Calculations on the (100) surface plane of MnGaAl2 in I4/mmm, #139 (3.7-Å-thick slab) with PBEsol+DMFT yield an electronic heat capacity coefficient γ of 31.344 mJ/(mol K²).

Calculations on Pd2Sn4Sb in R-3m, #166 with PBEsol+DMFT yield an electronic heat capacity coefficient γ of 8.568 mJ/(mol K²).

Calculations on TaCo2Al in Fm-3m, #225 with PBEsol+DMFT yield an electronic heat capacity coefficient γ of 19.984 mJ/(mol K²).

Calculations on Pd6HfSn in Fm-3m, #225 with PBEsol+DMFT yield an electronic heat capacity coefficient γ of 3.760 mJ/(mol K²).

With PBEsol+DMFT, we obtain for the (10-10) surface plane of Ti2FeAl3 in P6_3/mmc, #194 (8.7-Å-thick slab) an electronic heat capacity coefficient γ of 26.784 mJ/(mol K²).

With PBEsol+DMFT, we obtain for Pd3In2Sn3 in R-3m, #166 an electronic heat capacity coefficient γ of 6.152 mJ/(mol K²).

With PBEsol+DMFT, we obtain for FePdS2 in P-6m2, #187 (uniaxial strain ε = -1% along [0001]) an electronic heat capacity coefficient γ of 11.736 mJ/(mol K²).

With PBEsol+DMFT, we obtain for MgCu5S5Se in P3m1 (-0.75% biaxial strain in the (0001) plane) an electronic heat capacity coefficient γ of 20.16 mJ/(mol K²).

With PBEsol+DMFT, we obtain for WRuCoNi in Pmmm, #47 (+3% (001) biaxial strain, out-of-plane dimension fixed) an electronic heat capacity coefficient γ of 19.544 mJ/(mol K²).

Calculations on Ni3Pd2Ag3 in C2, #5 with PBEsol+DMFT yield an electronic heat capacity coefficient γ of 128.48 mJ/(mol K²).

Calculations on VIr3 in Pm-3m with PBEsol+DMFT yield an electronic heat capacity coefficient γ of 5.544 mJ/(mol K²).

Calculations on Hf2TaVS8 in P3m1, #156 with PBEsol+DMFT yield an electronic heat capacity coefficient γ of 30.76 mJ/(mol K²).

Calculations on HfRhCo4 in F-43m, #216 with PBEsol+DMFT yield an electronic heat capacity coefficient γ of 77.40 mJ/(mol K²).

With PBEsol+DMFT, we obtain for MgScTi4Co6 in I4/mmm, #139 an electronic heat capacity coefficient γ of 39.54 mJ/(mol K²).

With PBEsol+DMFT, we obtain for Ti4WCu3 in P4/mmm, #123 ((100)-plane biaxial strain: -3%) an electronic heat capacity coefficient γ of 38.688 mJ/(mol K²).

With PBEsol+DMFT, we obtain for Co4PtAl5 in P4/mmm, #123 an electronic heat capacity coefficient γ of 8.73 mJ/(mol K²).

Calculations on Fe3Sn in P6_3/mmc, #194 (uniaxial strain ε = -0.5% along [1-100]) with PBEsol+DMFT yield an electronic heat capacity coefficient γ of 142.08 mJ/(mol K²).

With PBEsol+DMFT, we obtain for BaSrCuO2Se in I4/mmm an electronic heat capacity coefficient γ of 4.920 mJ/(mol K²).

Calculations on TiWTaC3 in P3m1 with PBEsol+DMFT yield an electronic heat capacity coefficient γ of 5.118 mJ/(mol K²).

With PBEsol+DMFT, we obtain for TaFePtPd in I-4m2, #119 ((001)-plane biaxial strain: -2%) an electronic heat capacity coefficient γ of 38.304 mJ/(mol K²).

Calculations on Zn2Ni12CuAg in Cmmm, #65 with PBEsol+DMFT yield an electronic heat capacity coefficient γ of 183.8 mJ/(mol K²).

Calculations on VPtSe2Te2 in P3m1 with PBEsol+DMFT yield an electronic heat capacity coefficient γ of 72.72 mJ/(mol K²).

Calculations on LaAgNiZn in R3m, #160 with PBEsol+DMFT yield an electronic heat capacity coefficient γ of 7.104 mJ/(mol K²).

Calculations on NiRhAl2 in Fm-3m with PBEsol+DMFT yield an electronic heat capacity coefficient γ of 6.116 mJ/(mol K²).

Calculations on PtTi in P4/mmm, #123 with PBEsol+DMFT yield an electronic heat capacity coefficient γ of 5.966 mJ/(mol K²).

Calculations on TaMo2N3 in R32 with PBEsol+DMFT yield an electronic heat capacity coefficient γ of 8.682 mJ/(mol K²).

Calculations on Ti2CdC MAX phase with PBEsol+DMFT yield an electronic heat capacity coefficient γ of 5.772 mJ/(mol K²).

Calculations on MgYNi2Ga2 in P-3m1, #164 with PBEsol+DMFT yield an electronic heat capacity coefficient γ of 9.990 mJ/(mol K²).

With PBEsol+DMFT, we obtain for LiFeN in Pmn21 an electronic heat capacity coefficient γ of 8.922 mJ/(mol K²).

With PBEsol+DMFT, we obtain for RhIr2Al4 in R-3m an electronic heat capacity coefficient γ of 7.602 mJ/(mol K²).

Calculations on HfVSi in Fmmm, #69 with PBEsol+DMFT yield an electronic heat capacity coefficient γ of 4.446 mJ/(mol K²).

Calculations on nickel diselenide (NiSe2) in C2/m, #12 (+3.6% (001) biaxial strain, out-of-plane dimension fixed) with PBEsol+DMFT yield an electronic heat capacity coefficient γ of 5.160 mJ/(mol K²). Measurements on unstrained NiSe2 (Pa-3) find a Sommerfeld coefficient of 8.49 mJ/(mol K²) (by heat capacity).